First-principles data

the (100) cubic BaSnO3 surface (Pm-3m) was studied in band alignment in G0W0 (on r2SCAN's bands) (remark: from the mean of two faces 2.0 eV apart), where its surface G0W0 ionization potential equals 6.28 eV and its electron affinity χ of the lowest-energy surface from G_0W_0 equals 3.16 eV. In experiments on BaSnO3 (Pm-3m), the surface ionisation energy is 7.01 eV and the surface electron affinity is 3.91 eV. the (110) GaP surface was studied in band alignment in G0W0 (on r2SCAN's bands), where its surface G0W0 ionization potential equals 6.16 eV and its electron affinity χ of the lowest-energy surface from G_0W_0 equals 3.75 eV. In the lab, it shows a surface ionisation energy of 6.01 eV ((110) face) and a surface electron affinity of 3.74 eV ((110) face, photoemission ionisation energy less the band gap).